Simulation summary

When In2S3 (I41/amd) is measured, the cohesive energy is 3.45 eV per atom (heats of formation). When In2S3 (β, I41/amd) is measured, the density is 4.63 g/cm³ (300 K). r2SCAN+rVV10 predicts that ε-indium sulphide has a ρ of 4.91 g/cm³, a formation energy with respect to competing phases of 9 meV atom⁻¹ and a cohesive energy of 3.67 eV atom⁻¹.
PET-OMat-S (machine-learned potential) predicts that the Va<sub>V</sub><sup>0</sup> defect in MnTa<sub>2</sub>V<sub>3</sub> (R-3m, #166) (relative to the pure elements, supercell of 24 atoms) has a formation energy E<sub>f</sub> of 3.0 eV.
optB86b-vdW gives Cs<sub>3</sub>STeTl (P2<sub>1</sub>/m, #11) a calculated direct band gap of 1.98 eV.
r²SCAN gives CaSc2GaC (P4/mmm) a ρ of 3.52 g/cm³, a formation energy with respect to competing phases of 194 meV atom⁻¹, a cohesive energy of 4.56 eV atom⁻¹ and a total DOS at the Fermi energy of 0.77 per eV per atom.
r2SCAN+rVV10 gives NbOCl2 (C2) (gap: G0W0, wavelength: 589, thickness: 500) a calculated Kane energy at the minimum direct band gap of 0.00 eV.
r²SCAN predicts that HfO<sub>9</sub>Pb<sub>3</sub>Ti<sub>2</sub> (Cmmm, #65) (at 4 gigapascals) (remark: doubtful) has an orientationally averaged effective hole mass (harmonic average) of 0.475 mₑ.
r²SCAN gives Ca<sub>3</sub>Pt (P6<sub>3</sub>22, #182) a solar absorptance α<sub>s</sub> (flat surface) of 35 %, a Q<sub>LSP</sub> (−ε′/ε″) at 633 nm of 1.02, a reflectivity at 633 nm of 67 %, a light transmittance τ<sub>v</sub> of a layer of thickness 10 nm under daylight illumination of 51 %, a difference in reflectivity between polarization directions at a wavelength of 633 nm of 1 points and a mean imaginary relative permittivity ε″ due to interband transitions in the 800–2500 nm range of 36.0.
r2SCAN+rVV10 predicts that ClCsHI (P4/mbm, #127) has a magnetic moment of 0.0 μ_B/atom.
r²SCAN gives H<sub>3</sub>Rh<sub>2</sub>Sc (Imm2, #44) a cell volume per atom of 10 Å³ per atom.
r2SCAN+rVV10 predicts that ReTe<sub>2</sub>W (P-4m2, #115) has a transport spin polarization (negative if minority spins dominate) of -4 %, a square root of the Fermi-surface average of v_F² of 4.06 10⁵ m/s, a minimum plasma frequency over all directions of 0.74 eV, a ρλ figure of merit of 23.1 10⁻¹⁶ Ω m², a ρ<sub>0λ</sub> along the optimal transport axis of 15.9 10⁻¹⁶ Ω m² and a resistivity × electron MFP, worst axis of 257.1 10⁻¹⁶ Ω m².
an independent-particle absorption spectrum (r2SCAN, shifted to G0W0's gap) gives K2CdGe2F12 (P-4) (gap: G0W0, wavelength: 193, thickness: 500) a calculated absorption onset relative to the band gap of 0.48 eV, a real part of the complex refractive index at 193 nm of 1.39 and a birefringence (λ = 193 nm) of 0.002.
r²SCAN predicts that the Rh<sub>As</sub><sup>0</sup> defect in antifluorite AsRh<sub>2</sub> (24-atom host supercell) has a N(E) within ~0.4 eV of E<sub>F</sub> of 0.597 states/eV per atom.
HSE06@PBE gives lithium borocarbide (P6<sub>3</sub>/mmc, #194) (+1% uniaxial deformation along [1-100]) a calculated minimum vertical band gap of 1.943 eV.
r²SCAN gives CoNbTe<sub>2</sub> (Pmna, #53) a largest atomic magnetic moment of 1.22 μB, a saturation magnetization of 0.00 T, an unsigned degree of spin polarisation at E<sub>F</sub> of 0.0 % and a magnetic energy difference ΔE = E<sub>other</sub> − E<sub>FM</sub> (lowest-energy other order) of -5 meV per magnetic atom.
r2SCAN+D4 predicts that AlGeTe<sub>3</sub> (P-31m, #162) has a m<sub>e</sub>* of 0.37 mₑ.
HSE06 predicts that LiO<sub>5</sub>Pb<sub>2</sub>Ta (P4mm, #99) has a calculated band gap of 3.0 eV.
r²SCAN predicts that F<sub>6</sub>GaKRb<sub>2</sub> (R3, #146) has a ρ of 3.68 g/cm³, a formation energy with respect to competing phases of 36 meV atom⁻¹ and a cohesive energy of 4.06 eV atom⁻¹.
PET-OMAD-S (machine-learned potential) predicts that zinc-blende BeS (F-43m) (at 12 GPa) has a cell volume per atom of 13 Å³ per atom.
vdW-DF3-opt2 gives In<sub>3</sub>MoNbS<sub>4</sub> (P3m1, #156) a magnetic moment of 0.0 μ_B/atom.
Measurements on GaAs (F-43m) at ambient pressure find a volume of 22.59 Å³/atom (diffraction). r²SCAN gives zinc-blende gallium(III) arsenide (at 2 gigapascals) a cell volume per atom of 22 Å³ per atom.
HSE06@PBE predicts that the (100) BrO<sub>2</sub>PbSb surface (I4mm, #107) (thickness t = 3.9 Å) has a surface electron affinity χ of 2.9 eV.
r²SCAN gives cubic perovskite cesium calcium fluoride an ε<sub>p</sub> of occupied Cs states of -4.29 eV and an energy gap above the Cs p band of 2.30 eV.
LDA gives VZr<sub>3</sub> (Fm-3m, #225) a magnetic moment of 0.3 μ_B/atom.
r²SCAN predicts that MnNdSb<sub>2</sub> (P4/nmm, #129) has a formation energy per atom of -0.8 eV atom⁻¹.